{"compound": "tantalum niobium boride TaNb3B4", "space_group": "Pm-3m", "system": "+0.8% uniaxial strain along [110]", "method": "GGA-PBEsol", "electronic density of states near the Fermi level (within about 0.2 eV) [states/eV per atom]": 0.215, "energy relative to the unstrained structure [meV per atom]": 0.858, "uniaxial stress (tension positive) [GPa]": 2.864}
{"compound": "barium bismuth niobium oxide BaBiNbO6", "space_group": "P-31c", "system": "p-type carriers", "method": "r2SCAN+SOC", "remark": "The holes are so heavy that they may hop rather than move in bands, which the calculation assumes", "thermopower S with 1e+18 carriers/cm³ at 900 K [μV K⁻¹]": 912, "thermopower S with 1e+19 carriers/cm³ at 900 K [μV K⁻¹]": 714, "thermopower S with 1e+20 carriers/cm³ at 900 K [μV K⁻¹]": 516, "thermopower S with 1e+21 carriers/cm³ at 900 K [μV K⁻¹]": 317}
{"compound": "Mg(VO)4(PO4)4", "space_group": "P1", "method": "r2SCAN+U", "VBM offset between the two spin channels [eV]": 1.46, "fully spin-polarised energy range at the bottom of the conduction band [eV]": 0.02}
{"compound": "Rh6CuNiAl4 intermetallic", "space_group": "I4/mmm", "method": "HSE06", "net magnetic moment μ [Bohr magnetons per atom]": 0.15}
{"compound": "SrZrP2O8", "space_group": "C2/m", "method": "GGA-PBEsol", "lowest zone-center optical phonon frequency (negative if imaginary) [1/cm]": -41.45, "mean electronic dielectric constant ε∞": 3.111, "isotropically averaged refractive index n(λ → ∞)": 1.764}
{"compound": "film of orthorhombic La4O4Se3(010) on orthorhombic In4Te3(010)", "method": "r2SCAN+rVV10 with HSE06 band edges", "valence band discontinuity ΔEv (positive if higher in La4O4Se3) [eV]": -1.34, "conduction band discontinuity ΔEc (positive if higher in La4O4Se3) [eV]": 0.42}
{"compound": "Sc5Ge3C", "space_group": "P63/mcm", "method": "r²SCAN", "average volume of scandium atoms by Bader partitioning [Å3]": 11.3, "average volume of germanium atoms by Bader partitioning [Å3]": 30.0, "average volume of carbon atoms by Bader partitioning [Å3]": 16.2}
{"compound": "V2Co9Ga", "space_group": "P4/mmm", "method": "r2SCAN+SOC", "net spin magnetization [T]": 0.71}
{"compound": "MoNi8Ir2 intermetallic", "space_group": "P-1", "method": "r²SCAN", "volume [Å3/atom]": 11.7}
{"compound": "lutetia", "space_group": "Ia-3", "method": "HSE06+D3", "volume [Å3/atom]": 13.7, "expt.": "volume = 14.04 Å³/atom (diffraction)"}
{"compound": "SrBiBS4", "space_group": "P21/m", "method": "r²SCAN", "calculated lowest direct energy gap with spin–orbit effects [eV]": 1.79}
{"compound": "Ni2CrV3(PO4)6", "space_group": "P1", "method": "r2SCAN+U", "P 3p orbital occupancy per atom": 1.0, "barycentre of the filled part of the P 3p band referenced to the valence band edge Ev [eV]": -7.02, "O 2p orbital occupancy per atom": 5.0, "barycentre of the filled part of the O 2p band referenced to the valence band edge Ev [eV]": -4.82}
{"compound": "K2Ce2CoO6", "space_group": "C2/m", "method": "r2SCAN+U shifted to the HSE06 gap", "refractive index at 589 nm normal to the ab plane": 1.80, "b-axis refractive index at 589 nm": 2.00, "na(589 nm)": 2.04}
{"compound": "K2SiS4", "space_group": "C2/m", "method": "r²SCAN", "non-SOC r2SCAN band gap [eV]": 2.67}
{"compound": "CsCl2", "space_group": "I4/mmm", "system": "-0.5% uniaxial strain along [100]", "method": "GGA-PBEsol", "energy relative to the unstrained structure [meV per atom]": 0.035, "uniaxial stress (tension positive) [GPa]": -0.060}
{"compound": "scandium nitride Sc2N", "space_group": "R-3m", "system": "(0001) facet", "method": "r²SCAN", "E_vac − EF [eV]": 4.30}
{"compound": "thorium osmium chloride Th6OsCl15", "space_group": "Im-3m", "method": "r2SCAN+rVV10", "E_f [eV atom⁻¹]": -2.25}
{"compound": "MoAu7", "space_group": "P-6m2", "method": "r²SCAN", "E_f [eV atom⁻¹]": 0.24}
{"compound": "bismuth scandium sulfide BiScS3", "space_group": "P21/m", "method": "mTASK", "calculated VBM–CBM gap [eV]": 2.69}
{"compound": "CoNi2Zn intermetallic", "space_group": "Pmmm", "method": "r²SCAN", "width of the hyperbolic region [eV]": 0.00, "average interband contribution to Im(ε) in the 800–2500 nm range": 39}
{"compound": "sodium copper oxide NaCu3O2", "space_group": "Ibam", "system": "temperature: 600, bands: hse06, doping: 21", "method": "Boltzmann transport at a constant relaxation time (r2SCAN's bands fitted to HSE06's, with spin-orbit coupling)", "thermopower at 600 K for hole doping of 10²¹ cm⁻³ within the constant scattering time approximation [μV K⁻¹]": 189, "m*_cond (p = 10²¹ cm⁻³, T = 600 K) [mₑ]": 2.76, "hole complexity factor at 600 K and p = 10²¹ cm⁻³": 2.0, "maximum p-type power factor at 600 K (τ = 10 fs) [μW/(cm K²)]": 36.4, "p-type PF_max (best axis, 600 K, τ = 10 fs) [μW/(cm K²)]": 80.7, "p-type power factor anisotropy at 600 K (best-axis peak over worst-axis value at the same doping)": 10.6}
{"compound": "Al11O15N", "space_group": "P1", "system": "point defect V_N", "method": "r2SCAN with HSE06 band edges", "remark": "further charges may be stable", "E(+3/+2) - E_VBM [eV]": 1.70, "E_CBM - E(+3/+2) [eV]": 4.25, "E(+2/+1) - E_VBM [eV]": 1.72, "E_CBM - E(+2/+1) [eV]": 4.24, "E(+1/0) - E_VBM [eV]": 5.30, "donor ionization energy (+1/0) [eV]": 0.66}
{"compound": "InAlTe3", "space_group": "Cc", "method": "r2SCAN+rVV10", "Al quadrupolar coupling magnitude [MHz]": 5.76, "maximum aluminum nuclear quadrupole resonance (NQR) frequency [MHz]": 1.71}
{"compound": "Sr2Ir3CuSn4", "space_group": "P-4m2", "method": "r²SCAN", "bulk resistivity times mean free path along the axis where the product is largest [×10⁻¹⁶ Ω m²]": 41.9}
{"compound": "scandium chromium vanadium oxide ScCr2VO6", "space_group": "R3", "method": "r2SCAN+U shifted to the HSE06 gap", "refractive index in the long-wavelength limit": 2.19, "optical permittivity ε_opt": 4.80, "589 nm refractive index": 2.26, "birefringence in the long-wavelength limit": 0.023, "birefringence (λ = 589 nm)": 0.022, "Abbe number Vd": 21}
{"compound": "Sr3Ni6As2P4", "space_group": "Immm", "method": "r²SCAN", "volume [Å3/atom]": 17.3}
{"compound": "AgIn2SbTe2", "space_group": "I-4m2", "system": "electrons", "method": "HSE06+SOC", "(S²σ/τ)_max at T = 600 K subject to abs(S) ≥ 100 μV/K [×10¹⁰ W/(m K² s)]": 2.1}
{"compound": "SrRh2Ga2 intermetallic", "space_group": "Fddd", "system": "negative charge carriers (e⁻)", "method": "r2SCAN+SOC", "remark": "The undoped crystal's own electrons and holes change the coefficient by 10 μV/K or more up to 10¹⁹ per cm³ at 300 K, up to 10²⁰ at 600 K and up to 10²¹ at 900 K, and the second set's often at heavier doping and lower temperature too. Those values hang on the gap, and on giving electrons and holes the same relaxation time. HSE06 gives these bands a gap of 0.05 eV", "thermopower S with 1e+18 carriers/cm³ at 600 K [μV K⁻¹]": -40, "thermopower S with 1e+19 carriers/cm³ at 600 K [μV K⁻¹]": -58, "thermopower S with 1e+20 carriers/cm³ at 600 K [μV K⁻¹]": -174, "thermopower S with 1e+21 carriers/cm³ at 600 K [μV K⁻¹]": -133}
{"compound": "BiSc3N2", "space_group": "P63/mmc", "method": "r²SCAN", "Drude plasma frequency [eV]": 4.81, "root-mean-square Fermi velocity [×10⁵ m/s]": 5.94, "interconnect figure of merit ρλ [×10⁻¹⁶ Ω m²]": 14.1, "lowest free-carrier plasma energy [eV]": 2.65, "plasma frequency along the direction where it is highest [eV]": 5.58, "ρ × λ (best axis) [×10⁻¹⁶ Ω m²]": 11.0}
{"compound": "Sc2ZrSn intermetallic", "space_group": "P4/mmm", "method": "r²SCAN", "CIELAB lightness L*": 73, "colour parameter a*": -3, "yellowness (b*)": -4, "C*ab": 5}
{"compound": "K2ZnCl4", "space_group": "Pnma", "method": "r2SCAN+rVV10", "remark": "has imaginary modes; without LO-TO splitting", "highest phonon wavenumber at q = 0 (without LO–TO splitting) [1/cm]": 327}
{"compound": "In4Si3GeO14", "space_group": "R-3m", "method": "HSE06", "calculated minimum direct band gap [eV]": 3.920, "median optical excitation energy [eV]": 12.77}